Simulation summary

Formula; Space group; Theory; Result; measured
Mg5Ga5Sn; P-6m2; r2SCAN; "ΔE_hull 136 meV per atom; atomisation energy per atom 2.41 eV/atom; DOS at the Fermi level 0.29 per eV per atom; unrenormalized Sommerfeld coefficient γ_0 7.6 mJ/(mol K²); ρ_calc 4.39 g/cm³; DFT+SOC formation energy -0.048 eV/atom"; -
RuTa3; #129; r2SCAN, harmonic; "r2SCAN ratio of the top to the bottom of the first phonon gap (1 if gapless) 1; phonon zero-point energy computed with the r2SCAN functional 27.9 meV per atom; phonon entropy at 298 K calculated with r2SCAN 138.0 J/(mol K)"; -
ordered Cs0.5Rb0.5Po2; #123; r2SCAN+rVV10; "ΔE_hull 45 meV per atom; atomisation energy per atom 2.53 eV/atom; DOS at the Fermi level 0.31 per eV per atom; unrenormalized Sommerfeld coefficient γ_0 2.19 mJ/(mol K²); ρ_calc 6.42 g/cm³; DFT+SOC formation energy -0.595 eV/atom"; -
niobium diarsenide (NbAs2); #12; PBEsol+DMFT; γ 0.552 mJ/(mol K²); Sommerfeld coefficient = 0.45 mJ/(mol K²) (from the specific heat, on a single crystal)
Ga3PdLa; #63; r2SCAN; "ΔE_hull 0.0 meV per atom; atomisation energy per atom 4.13 eV/atom; DOS at the Fermi level 0.42 per eV per atom; unrenormalized Sommerfeld coefficient γ_0 4.90 mJ/(mol K²); ρ_calc 7.65 g/cm³"; -
CoInCrS3; P21/m; r2SCAN; "C_v(50 K) 40.8 J/(mol K); C_v(100 K) 81.6 J/(mol K); C_v(200 K) 123.0 J/(mol K); C_v(298 K) 136.8 J/(mol K); C_v(600 K) 146.4 J/(mol K); C_v(1000 K) 148.2 J/(mol K)"; -
SnCaBa; #189; r2SCAN; "ΔE_hull 46 meV per atom; atomisation energy per atom 3.24 eV/atom; DOS at the Fermi level 0.013 per eV per atom; unrenormalized Sommerfeld coefficient γ_0 0.09 mJ/(mol K²); ρ_calc 4.28 g/cm³; DFT+SOC formation energy -0.782 eV/atom"; -
Tl2RbCs3F9; #164; r2SCAN; "ΔE_hull 66 meV per atom; atomisation energy per atom 3.52 eV/atom; DOS at the Fermi level 0.12 per eV per atom; unrenormalized Sommerfeld coefficient γ_0 4.2 mJ/(mol K²); ρ_calc 5.46 g/cm³; DFT+SOC formation energy -2.508 eV/atom"; -
Nb3CsSBr7; #14; r2SCAN+rVV10; "ΔE_hull 0.0 meV per atom; atomisation energy per atom 4.23 eV/atom; DOS at the Fermi level 0.19 per eV per atom; unrenormalized Sommerfeld coefficient γ_0 5.3 mJ/(mol K²); ρ_calc 5.11 g/cm³"; -
ordered Sr0.5Ca0.5ZrO3; #26; r2SCAN, quasi-harmonic to first order, at constant pressure, with the electrons' part, if any; constant-pressure heat capacity C_p at 300 K computed with the r2SCAN functional 103.0 J/(mol K); -
Ga2Co6Zr3; #229; r2SCAN; "ΔE_hull 55 meV per atom; atomisation energy per atom 4.97 eV/atom; DOS at the Fermi level 0.87 per eV per atom; unrenormalized Sommerfeld coefficient γ_0 22.5 mJ/(mol K²); ρ_calc 8.05 g/cm³"; -
ordered CuS0.5Te0.5; #122; PBEsol+DMFT; γ 2.864 mJ/(mol K²); -